According to GGA-PBEsol, Bi1 La1 O2 Te1 in I4mm, No. 107 (remark: doubtful) has a mean electronic relative permittivity of 10.82, a mean lattice thermal conductivity at 300 K of 3.420 W/(m K), a lattice thermal conductivity across the c axis at 300 K of 4.357 W/(m K), a lattice thermal conductivity along the c axis at 300 K of 1.546 W/(m K), a mean lattice thermal conductivity at 300 K with a single isotope of each element of 3.450 W/(m K) and a long-wavelength refractive index (mean over directions) of 3.289. At the r2SCAN+rVV10 level, a (111)-oriented cubic dirubidium selenide surface shows a surface ionization energy of 3.2 eV. At the r2SCAN+U level, RbCrF6 in R-3 shows a gap slope with pressure of -32.6 meV/GPa, a computed gap slope with log volume of 0.58 eV, a computed least direct gap slope with log volume of 0.55 eV, a log moment slope with log volume of 0.00 and a hydrostatic bulk modulus of 17.8 GPa. According to r2SCAN with HSE06 band edges, a P substitutional on Se in Rh1 Sb1 Se1 in P2_13, No. 198 has a transition level above valence band (0/-1) of 0.01 eV and a transition level below conduction band (0/-1) of 1.18 eV. According to HSE06+SOC, the junction between In0.4375Al0.5625As and In0.3125Al0.125Ga0.5625Sb grown on AlAs0.25Sb0.75(110) has an electron barrier from the first layer into the second of 0.424 eV, a hole barrier from the first layer into the second of -0.967 eV, a computed first layer's gap of 1.01 eV and a computed second layer's gap of 0.471 eV. According to HSE06, Ag1 Br6 P1 Rb2 in Fm-3m, No. 225 has a computed least direct gap of 2.29 eV and a computed band gap with spin-orbit coupling of 0.95 eV. At the r2SCAN+SOC level, strontium titanium oxide (SrTiO3) in P2_1/m, No. 11 shows a valence spin splitting of 0.00 meV, a valence spin splitting coefficient α of 0.00 eV Å, a conduction spin splitting of 0.00 meV and a conduction spin splitting coefficient α of 0.00 eV Å. According to r²SCAN, Ba2 Ca6 Sr5 in Pbam, No. 55 has an energy above hull of 90 meV/atom, a cohesive energy of 1.89 eV/atom and a density of 2.25 g/cm³. At the HSE06 level, I4 Li1 Na1 Tl2 in P2/m, No. 10 shows a computed band gap of 2.8 eV. At the SevenNet-0 (machine-learned potential) level, ZrRuCo4 in F-43m (+1% biaxial strain in the (001) plane) shows a volume of 13 Å³/atom. At the MS1 level, TiNiCu2 in P4/nmm shows a volume of 12 Å³/atom. At the r2SCAN+rVV10 level, Ag1 Rb4 S8 U3 in R-3m, No. 166 shows a nearest neighbours (U–S) of 2.74 Å, a nearest neighbours (Ag–S) of 2.87 Å and a nearest neighbours (Rb–S) of 3.24 Å. According to r2SCAN+rVV10, the Hf5Al3N (10-10) [P6_3/mcm]/NaMgF3 (010) [Pnma] interface has a shortest distance across of 2.02 Å and an interface dipole of 1.87 eV. At the r²SCAN level, Li1 O4 Pd1 Tl1 in Imma, No. 74 shows a hole mass (along b) of 0.87 m_e, a hole mass (along c) of 1.8 m_e and a hole mass (along a) of 3.0 m_e. According to HISS, Cu1 Mn7 O8 in P4/mmm, No. 123 (at the lattice parameters of Mg7CuO8) has a computed band gap of 0.0 eV. At the r2SCAN+U level, Mg5 O8 V3 in R-3m, No. 166 shows a gain of a spin spiral over the lowest collinear order of 4.0 meV per magnetic atom, a twist of the spin spiral of 399 ° per nm, a period of the spin spiral of 9 Å and an angle from collinear of the spiral's nearest spins that turn of 60 °. At the r2SCAN shifted to the HSE06 gap level, Ag1 S3 Sr1 Y1 in P2_1/m, No. 11 shows a refractive index at long wavelengths of 2.37, an electronic permittivity of 5.61, a refractive index at 589 nm of 2.51, a birefringence at long wavelengths of 0.025, a birefringence at 589 nm of 0.035 and an onset of direct absorption at 1 per μm of 2.57 eV. At the r²SCAN level, Bi3NbO7 in C2221 shows a hole mass (along a) of 1.6 m_e, a hole mass (along b) of 2.6 m_e and a hole mass (along c) of 4.7 m_e. At the r²SCAN level, a (100)-oriented O1 Pb2 Se1 surface in P2_1/m, No. 11 shows a surface energy of 0.2 J/m2. At the GGA-PBEsol level, cubic trisilicon tetranitride (+3% axial strain in the [111] direction) shows a volume of 9 Å³/atom. As measured, unstrained Si3N4 (P63/m) has a volume of 10.39 Å³/atom (200 K, diffraction). According to r2SCAN+rVV10 shifted to the HSE06 gap, Ba1 O2 Rb2 in P-3m1, No. 164 has a computed onset above band gap of 0.43 eV, an onset of direct absorption at 10 per μm of 3.28 eV, a direct absorption at 589 nm of 0.00 per μm and an efficiency of an ideal solar cell 0.5 μm thick by direct absorption of 5.2 %. According to r²SCAN, HoPdTl in P-62m has a nearest neighbours (Pd–Tl) of 2.80 Å and a nearest neighbours (Ho–Pd) of 3.02 Å. According to GGA-PBEsol, Al1 Mn4 Zn1 in Cmmm, No. 65 has a lowest optical phonon at the zone centre (negative if imaginary) of 189.4 cm⁻¹. At the r²SCAN level, Mg1 Sn1 in R-3m, No. 166 shows a field gradient Vzz (Mg) of -0.92 ×10²¹ V/m², a field gradient's asymmetry (Mg) of 0.00, a quadrupole coupling size (Mg) of 4.44 MHz, a highest NQR line (Mg) of 1.33 MHz, a field gradient Vzz (Sn) of -26.1 ×10²¹ V/m² and a field gradient's asymmetry (Sn) of 0.00.